[r2SCAN] Ba2Pd4As3P (P-4m2, tetragonal): electrons per atom (filled shells, Ba 5p) = 6.0, band centre from the Fermi level (filled shells, Ba 5p) = -13.13 eV, electrons per atom (filled shells, Pd 4d) = 9.3, band centre from the Fermi level (filled shells, Pd 4d) = -3.25 eV, electrons per atom (filled shells, As 4s) = 1.7, band centre from the Fermi level (filled shells, As 4s) = -11.06 eV
[r²SCAN + spin-orbit coupling] Cs2AgSbCl6 double perovskite: undoped carriers of each sign (900 K) = 7.8e+15 per cm³
[CHGNet 0.3.0 (machine-learned potential)] SrRh2As2 (I4/mmm) (remark: without LO-TO splitting): top optical phonon = 220 cm-1
[r2SCAN] MgPt2 (Cmcm): resistivity times mean free path along worst axis = 18.8 ×10⁻¹⁶ Ω m²
[r²SCAN+rVV10 and r²SCAN] Cd2TeSe (P3m1): mean electronic permittivity = 7.01
[r2SCAN] Nb17V6Tc8O16 (I4/mmm): net moment = 0.00 μB/atom
[PBEsol] IrCu2Al4 (Cmmm): bulk modulus = 147 GPa
[r2SCAN] Li3LaP2 (P-3m1): calculated least direct gap = 1.22 eV
[r²SCAN + spin-orbit coupling] Ca2Ti6O11N2 (Cm): valence spin splitting = 3 meV, conduction spin splitting = 0.00 meV
[rVV10] C10H10F6IN2P (C2/m, monoclinic): volume = 11.8 Å³/atom; vs measured: volume = 12.15 Å³/atom (100 K, diffraction)
[r²SCAN+rVV10] C2H2KN9 (P2_1/c, monoclinic): energy above hull = 220 meV/atom, cohesive energy = 4.58 eV/atom, density = 1.97 g/cm³
[r2SCAN] La2RhPtP2 (lanthanum rhodium platinum phosphide) (P-6m2, hexagonal) (remark: metallic, and in good metals electrons carry most of the heat): electronic thermal conductivity by Wiedemann Franz at 300 K = 21 W/(m K), bulk over shear modulus = 2.78, longitudinal sound speed = 4.63 km/s, transverse sound speed = 2.28 km/s, mean sound speed = 2.57 km/s, Debye temperature = 277 K, minimum lattice thermal conductivity = 0.67 W/(m K)